First-principles data

| Formula | Space group | Case | Theory | Remark | Result | observed |
|---|---|---|---|---|---|---|
| CaZn2As2 | P-3m1, #164 | - | DFT (PBEsol) | - | lattice constant a 4.125 Å; lattice constant c 6.914 Å; crystal density 5.227 g/cm3; mean distance to the closest neighbouring atom 2.598 Å; shortest Ca–X distance (X in the first shell) 2.972 Å; longest Ca–X distance (X = first-shell neighbor) 2.972 Å | a = 4.162, c = 7.01 Å (CaAl2Si2 type, X-ray diffraction), density 5.06 g/cm³ (CaAl2Si2 type, X-ray density, X-ray diffraction) |
| LiBi(CO3)2 | R-3 | - | DFT (r2SCAN) | - | formation energy per atom -1.61 eV per atom | - |
| SrPbTi2O6 | Imm2 | - | DFT (r2SCAN) | - | formation energy per atom -2.99 eV per atom | - |
| hexagonal nickel monoselenide | - | - | DFT (r2SCAN) | - | e-ph resistivity at 300 K (I ∥ ab) 38.71 μΩ·cm; ρ_ph(300 K) along c 22.42 μΩ·cm; e-ph coupling constant 0.799; mean free path of electrons at 300 K 3.807 nm | - |
| indium monoiodide | Cmcm, #63 | at 2 GPa | DFT (PBEsol) | - | conduction-band effective mass 0.15 m_e | - |
| cubic perovskite strontium ferrate(IV) | Pm-3m, #221 | - | DFT (PBE) | - | largest local moment 2.69 μB; saturation magnetisation μ_0M_s 0.72 T; abs((N_↑ − N_↓)/(N_↑ + N_↓)) at E_F 27 %; E(lowest non-FM order) − E(FM) 78 meV per magnetic atom | ordered moment 2.7 μB (cubic perovskite, for Fe, spiral order, near-stoichiometric oxygen), saturation moment per atom 0.7 μB (in a saturating field, 4 K, pulsed-field magnetization along [111]) |
| CaRh6SiP3 | P-6m2 | - | PBEsol with the coupling to phonons | - | Sommerfeld coefficient 14.72 mJ/(mol K²) | - |
| NaFe2CrS4 | P3m1, #156 | - | DFT (r2SCAN) | - | formation energy per atom -0.86 eV per atom | - |
| half-Heusler TaCoSn | - | - | PET-OMat-S (machine-learned potential) | - | longitudinal wave velocity of the polycrystalline aggregate 4.916 km/s; polycrystalline shear wave velocity 2.651 km/s; θ_D from elastic constants 338.3 K | - |
| RbAgTe | P63/mmc, #194 | - | DFT (r2SCAN) | - | r2SCAN electronic dielectric constant 6.44 | - |
| KBaP | P63/mmc, #194 | - | r2SCAN+rVV10, with polar phonons by Feynman's polaron | - | effective mass of the large electron polaron 0.453 m_e; hole large-polaron effective mass 0.356 m_e | - |
| Rb3ZnF5 | P4/mmm, #123 | - | DFT (r2SCAN) | - | net magnetic moment μ 0.00 μB/atom | - |
| Ta2TiC3 | Immm, #71 | (001) surface plane, 4.7 Å film | DFT (r2SCAN) | doubtful: it includes the strain energy of another functional's geometry | surface energy γ 4.07 J/m2 | - |
| Nb | Im-3m | at 12 GPa | DFT (PBE) | - | DOS within ~0.2 eV of E_F 1.475 states/eV per atom; average electron speed at the Fermi level 5.758 10⁵ m/s; isotropically averaged Drude plasma energy 9.550 eV; direction-averaged resistivity scaling figure of merit (ρ_0λ) 3.796 10⁻¹⁶ Ω m² | Nb (Im-3m) at ambient pressure: plasma energy 7.21 eV (from infrared Drude fit, optical), product of resistivity and mean free path 3.7 10⁻¹⁶ Ω m² (the empirical constant of Goodman and Kuhn) |
| hexagonal close-packed rhenium | - | +2.4% biaxial strain in the (0001) plane | PET-MAD-S 1.6 (machine-learned potential) | - | mean atomic volume 15.2 Å³ per atom | unstrained Re (P63/mmc): volume 14.71 Å³/atom (diffraction) |
| Sr2FeOsO6 | I4/m | - | DFT (r2SCAN) | - | crystal density 7.07 g/cm3; formation energy with respect to competing phases -68 meV atom⁻¹; E_coh per atom 5.58 eV per atom | - |
| NiPdGe2 | Pmc21 | - | DFT (r2SCAN) | - | modulus of rigidity (G) 60.4 GPa; Young modulus 159 GPa | - |
| α-Zr | P63/mmc | +1.2% uniaxial strain along [11-20] | DFT (PBE) | - | DOS within ~0.2 eV of E_F 1.008 states/eV per atom | - |
| TlLuF6 | P-6, #174 | gap: HSE06, wavelength: 589, thickness: 500 | an independent-particle absorption spectrum (r2SCAN+rVV10, shifted to HSE06's gap) | - | calculated blueshift of the optical absorption onset from the electronic band gap 0.39 eV; polarization-dependent absorption edge shift 0.15 eV; linear absorption coefficient at a wavelength of 589 nm 0.00 per μm; maximum theoretical power conversion efficiency (PCE) of a solar absorber layer 500 nm thick 0.0 %; index of refraction at 589 nm 1.66; double refraction for 589 nm light 0.027 | - |
| SnVO(PO4) | P-1 | - | DFT (r2SCAN) | - | crystal density 4.62 g/cm3; formation energy with respect to competing phases 5 meV atom⁻¹; E_coh per atom 5.46 eV per atom | - |
| macedonite (lead(II) titanate) | - | -1.6% biaxial strain in the (001) plane | PET-MAD-S 1.6 (machine-learned potential) | - | E(ε) − E(0) 2.238 meV atom⁻¹; mean biaxial stress (tension positive) -1.721 GPa | - |
| cubic perovskite potassium metatantalate | - | +1.5% biaxial strain in the (001) plane | DFT (PBEsol) | - | E(ε) − E(0) 8.181 meV atom⁻¹; mean biaxial stress (tension positive) 6.958 GPa | - |
| Cs3FeO(AsO4) | Ima2, #46 | - | r2SCAN+U | - | largest local moment 3.20 μB; saturation magnetisation μ_0M_s 0.00 T; E(lowest non-FM order) − E(FM) -75 meV per magnetic atom | - |
| barium orthoborate | Cmc21, #36 | - | DFT (r2SCAN) | - | formation energy per atom -2.91 eV per atom | - |